First-principles data

crystal & symmetry & system & method & remark & result & observed \\
\hline
monoclinic RuAs4 & P2_1/c & - & hybrid DFT (HSE06) & - & calculated band gap 0.98 eV & - \\
hexagonal NbAu2 & P6/mmm & (11-20) biaxial strain, ε∥ = -4.5%, ε⊥ = 0 & DFT-LDA & - & density of states within about 0.2 eV of the Fermi level 0.299 states/eV per atom & - \\
Mg4PtAg3 & P4/mmm & - & DFT (r2SCAN) & - & electrons per atom (filled shells, Pt 5d) 9.5; band centre from the Fermi level (filled shells, Pt 5d) -3.16 eV; electrons per atom (filled shells, Ag 4d) 9.9; band centre from the Fermi level (filled shells, Ag 4d) -5.44 eV & - \\
monoclinic CrTiSe3 & P2_1/m & - & DFT (r2SCAN) & - & mean Bader charge (Cr) 1.22 e; mean Bader charge (Ti) 1.60 e; mean Bader charge (Se) -0.94 e & - \\
CuPS4 & C2/c & - & r²SCAN+rVV10 & - & hole mass (at 7° from c) 1.6 m_e; hole mass (along b) 2.9 m_e; hole mass (at 7° from the normal to the bc plane) 9.0 m_e & - \\
Fe3Al & Pm-3n & - & DFT (r2SCAN) & - & field gradient Vzz (Fe) -5.11 ×10²¹ V/m²; field gradient's asymmetry (Fe) 0.00; field gradient Vzz (Al) 0.00 ×10²¹ V/m² & - \\
Cu3PdBr8 & C2/m & - & hybrid DFT (HSE06) & - & sizes of the largest moments within atomic spheres (Cu) 0.57 μB; sizes of the largest moments within atomic spheres (Br) 0.15 μB & - \\
monoclinic AgAsSe & P2_1 & (1 0 0) surface plane, outermost layer Ag, subsurface As & DFT (r2SCAN) & - & outer atoms move out from slab middle (Ag) -1.81 Å & - \\
La3PdO6 & R-3 & - & DFT (r2SCAN) & - & electron mass (in the ab plane) 19 m_e; electron mass (along c) 29 m_e & - \\
hexagonal Zr6FeAu2 & P-62m & - & DFT (r2SCAN) & - & unscreened plasma energy of free electrons 3.24 eV; least unscreened plasma energy over polarisations 2.44 eV; lowest plasmon 14.96 eV; plasmonic quality −ε1/ε2 at 633 nm 0.14; sunlight absorbed by an opaque piece 38 %; daylight through a 10 nm film 24 % & - \\
Zr2CoRhSb2 & Pm & - & DFT (r2SCAN) & - & electron mass (at 4° from the normal to the bc plane) 1.3 m_e; electron mass (along b) 1.8 m_e; electron mass (at 4° from c) 4.4 m_e & - \\
orthorhombic Li3BS3 & Pnma & chromium substitutional on lithium, Wyckoff position 8d at (0.17, 0.51, 0.6) & r²SCAN with HSE06 band edges & further charges may be stable & zero phonon line (hole capture at charge 0) 2.27 eV; relaxation energy (hole capture at charge 0) 0.66 eV; mean phonon energy (hole capture at charge 0) 42 meV; lower bound on the Huang Rhys factor (hole capture at charge 0) 15.8; classical barrier to nonradiative capture (hole capture at charge 0) 0.97 eV; emission peak if radiative (hole capture at charge 0) 1.60 eV & - \\
chalcopyrite AgTlSe2 & - & - & BEEF-vdW & - & lowest optical phonon at the zone centre (negative if imaginary) 21.27 cm⁻¹ & - \\
triclinic Cu4O(PO4)2 & P-1 & - & DFT (r2SCAN) & - & elastic constant (C24) 10.4 GPa; elastic constant (C25) -3.1 GPa; elastic constant (C26) -12.4 GPa; elastic constant (C34) 7.5 GPa; elastic constant (C35) -12.8 GPa; elastic constant (C36) -3.6 GPa & - \\
tetragonal ordered AlSb0.5As0.5 & I-42d & aluminum vacancy defect & hybrid DFT (HSE06) & further charges may be stable & transition level above valence band (+1/-1) 0.51 eV; transition level below conduction band (+1/-1) 1.32 eV; transition level above valence band (-1/-2) 0.93 eV; transition level below conduction band (-1/-2) 0.90 eV; transition level above valence band (-2/-3) 1.39 eV; transition level below conduction band (-2/-3) 0.44 eV & - \\
monoclinic Y3CuSe2 & C2/m & - & DFT (r2SCAN) & - & absorption of a small sphere in water (400 to 700 nm) 23 μm²/μm³; absorption of a small sphere in water (700 to 1350 nm) 11 μm²/μm³ & - \\
monoclinic B4SbAsP2 & Pm & 1:1 superlattice & DFT (r2SCAN) & - & volume 13.6 Å³/atom & - \\
tetragonal ordered BeSe0.4Te0.6 & I-4m2 & - & DFT (r2SCAN) & - & lowest optical phonon at the zone centre (negative if imaginary) 71.47 cm⁻¹; mean lattice thermal conductivity at 300 K 36.16 W/(m K); lattice thermal conductivity across the c axis at 300 K 43.23 W/(m K); mean lattice thermal conductivity at 300 K with a single isotope of each element 49.89 W/(m K) & - \\
Ra4BiP3H4 & R3m & - & DFT (r2SCAN) & - & lowest optical phonon at the zone centre (negative if imaginary) 32.58 cm⁻¹ & - \\
NiSi2(110)/Ta3N5(001) interface & - & - & r²SCAN+rVV10 with HSE06 band edges & this method failed a lab check: a barrier's change between two metals on one substrate & electron barrier 0.95 eV; hole barrier 1.28 eV & - \\
cubic Pd6Ag2P & Fm-3m & - & DFT (r2SCAN) & - & nearest neighbours (Pd–P) 2.20 Å; nearest neighbours (Pd–Ag) 2.94 Å & - \\
tetragonal Ni2PdGe & P4/mmm & - & N12 & - & lowest optical phonon at the zone centre (negative if imaginary) 90.50 cm⁻¹ & - \\
trigonal RbSrUCl6 & P-31c & - & r²SCAN+U & - & calculated band gap 2.59 eV & - \\
trigonal In2GeSTe2 & P3m1 & neutral indium vacancy defect (next to 3 S and 3 Te), supercell of 24 atoms & TASK & - & density of states within about 0.4 eV of the Fermi level 0.184 states/eV per atom & - \\
orthorhombic BaMgO2 & Cmcm & aluminum substitutional on magnesium, growth conditions most conducive to defect formation & r²SCAN with HSE06 band edges & - & formation energy with Fermi level in mid gap -1.22 eV & - \\
LiAgPdCl6 & P42nm & - & DFT (r2SCAN) & - & mean Bader charge (Li) 0.92 e; mean Bader charge (Ag) 0.76 e; mean Bader charge (Pd) 1.02 e; mean Bader charge (Cl) -0.45 e & - \\
monoclinic Na4Pd3IrO8 & C2/m & - & DFT (r2SCAN) & - & formation energy -1.12 eV/atom & - \\
La3Ir2Cu3 & Cmcm & - & DFT (r2SCAN) & - & states at Fermi level with spin-orbit coupling 0.54 per eV per atom; cohesive energy with spin-orbit coupling 4.93 eV/atom & - \\
O1-NiO2 & P-3m1 & chlorine substitutional on oxygen & r²SCAN+rVV10 with HSE06 band edges & - & emission width at 300 K (hole capture at charge 0) 0.29 eV & - \\
C54 TiSi2 & Fddd & - & vdW-DF-cx & - & lattice constant a 4.782 Å; lattice constant b 8.212 Å; lattice constant c 8.530 Å & a = 4.8, b = 8.27, c = 8.55 Å (quoted from Rosenkranz and Frommeyer, on the paper's own axes) \\
monoclinic MgMnSb2S4Br2 & C2/m & - & r²SCAN+rVV10 & - & hole density of states mass 3.9 m_e; effective density of valence states at 300 K 1.9e+20 per cm³; distance to the next valence band of its spin 0.09 eV & - \\
trigonal SrOsRuO6 & P312 & - & DFT (r2SCAN) & - & lowest optical phonon at the zone centre (negative if imaginary) 104.4 cm⁻¹ & - \\